| Compound | Space group | System | Method | Remark | Result | expt. |
|---|---|---|---|---|---|---|
| C13H13ClCuN2O3 | P-1, #2 | - | r2SCAN+rVV10 | - | electron density of states mass 20 m_e; effective density of conduction states at 300 K 2.2e+21 per cm³; distance to the next conduction band of its spin 0.00 eV; distance to the conduction bottom of the other spin 0.52 eV; hole density of states mass 14 m_e; effective density of valence states at 300 K 1.3e+21 per cm³ | - |
| Ca8MgRh2 | C2/m, #12 | - | DFT-r2SCAN | elastically unstable | elastic constant (C11) 51.9 GPa; elastic constant (C12) 14.4 GPa; elastic constant (C13) 21.5 GPa; elastic constant (C22) 55.3 GPa; elastic constant (C23) 16.6 GPa; elastic constant (C33) 44.8 GPa | - |
| YAu2Zn4 | P4_2/mnm, #136 | - | DFT-r2SCAN | - | field gradient Vzz (Y) 4.33 ×10²¹ V/m²; field gradient's asymmetry (Y) 0.58; field gradient Vzz (Zn) 3.85 ×10²¹ V/m²; field gradient's asymmetry (Zn) 0.18; quadrupole coupling size (Zn) 11.4 MHz; highest NQR line (Zn) 3.39 MHz | - |
| MoCoIrGe | F-43m, #216 | - | DFT-r2SCAN | - | density of states within about 0.2 eV of the Fermi level 0.437 states/eV per atom; mean Fermi velocity 3.306 10⁵ m/s; shear modulus (Hill average) 86.94 GPa; Young's modulus (Hill average) 235.4 GPa; elastic constant C11 334.7 GPa; elastic constant C12 234.9 GPa | - |
| (C4H6O4)(CH4N2S)2 | P-1, #2 | - | r2SCAN+rVV10 | - | mean electron mass 5.10 electron masses | - |
| Hf4InPtN2 | P-6m2, #187 | - | PET-OMat-S (machine-learned potential) | - | lowest optical phonon at the zone centre (negative if imaginary) 46.87 cm⁻¹ | - |
| Cs7NbIn3As5 | P-1 | - | r2SCAN+rVV10 | - | hole mass (at 4° from [11−1]) 1.6 m_e; hole mass (at 21° from [1−10]) 4.1 m_e; hole mass (at 17° from [011]) 12 m_e | - |
| Ba8PdPt3 | R-3m, #166 | - | r2SCAN+rVV10 | - | states at the Fermi level per eV per atom of its element (Ba 5d) 0.43; states at the Fermi level per eV per atom of its element (Pd 4d) 0.021; states at the Fermi level per eV per atom of its element (Pt 5d) 0.026 | - |
| Ca3Al2Si2 | Immm, #71 | - | DFT-r2SCAN | - | rms displacement at 298 K (Si, a) 0.079 Å; rms displacement at 298 K (Si, b) 0.110 Å; rms displacement at 298 K (Si, c) 0.094 Å | - |
| Mg4Ni5Sn6 | R3m | - | DFT-r2SCAN | - | shear modulus 43.4 GPa; Young's modulus 112 GPa; Poisson ratio 0.29; density 6.49 g/cm³; hydrostatic bulk modulus 88.9 GPa; universal anisotropy index 0.04 | - |
| CeIrAlH2 | P63/mmc | - | DFT-r2SCAN | - | net moment 0.00 μB per atom | - |
| Ti4CuAgAl6 | C2/m | - | DFT (LDA) | - | volume 14.9 Å³ per atom | - |
| Sr3SiO5 | P4/ncc | site: Sr1 | r2SCAN+U ΔSCF, scaled to measurement | - | estimated energy of Ce³⁺'s lowest 4f-5d absorption 2.94 eV | - |
| ordered AgAlSe0.5S1.5 | C2, #5 | interstitial H, optimal growth conditions for forming the defect | r2SCAN with HSE06 band edges | - | formation energy with Fermi level at valence band top (charge +1) 0.19 eV; formation energy with Fermi level at valence band top (charge 0) 2.37 eV; formation energy with Fermi level at valence band top (charge -1) 3.81 eV | - |
| TlOCl (thallium oxychloride) | Pmmn, #59 | - | rev-vdW-DF2 | without LO-TO splitting | top optical phonon 529 cm⁻¹ | - |
| Al5As3Se3 | Pmm2, #25 | - | DFT-HSE06 | - | lattice constant a 3.947 Å; lattice constant b 11.83 Å; lattice constant c 5.670 Å; density 3.741 g/cm³; mean distance to the nearest neighbour 2.400 Å; shortest distance from As to its first shell of neighbours 2.442 Å | - |
| Al2CS | I-42d | - | AFQMC on cohesion (with the RPA's size correction) | - | cohesive energy by AFQMC 5.18 eV per atom; share of the cohesive energy that comes from correlation 32 % | - |
| BaAl4S7 | Pmn2_1, #31 | - | DFT-r2SCAN | - | field gradient Vzz (Ba) 3.96 ×10²¹ V/m²; field gradient's asymmetry (Ba) 0.23; quadrupole coupling size (Ba) 22.6 MHz; highest NQR line (Ba) 11.4 MHz | - |
| BaCaMgSe3 | Cmcm, #63 | - | r2SCAN+SOC | - | valence spin splitting 0.00 meV; valence spin splitting coefficient α 0.00 eV Å; conduction spin splitting 0.00 meV; conduction spin splitting coefficient α 0.00 eV Å | - |
| Zr3Cu4Si2 | P-62m, #189 | - | DFT-r2SCAN | - | shear modulus 84 GPa; Young's modulus 213 GPa | - |
| AuAsSe | P2_1/c, #14 | - | r2SCAN+rVV10 | - | hole mass (at 3° from [10−1]) 0.31 m_e; hole mass (along b) 0.64 m_e; hole mass (at 3° from [101]) 1.2 m_e | - |
| CaZnSn | P63mc | - | DFT-r2SCAN | - | volume 23.6 Å³ per atom | volume 23.86 Å³/atom (diffraction) |
| ZrAuGa2 | P4/mmm, #123 | - | DFT-r2SCAN | - | states at Fermi level with spin-orbit coupling 0.33 per eV per atom | - |
| LiNbO3-type zinc metatitanate | R3c, #161 | absolute temperature 300 K | DFT-r2SCAN | - | lattice thermal conductivity (a) 5.2 W/(m K); lattice thermal conductivity (b) 5.2 W/(m K); lattice thermal conductivity (c) 5.7 W/(m K) | - |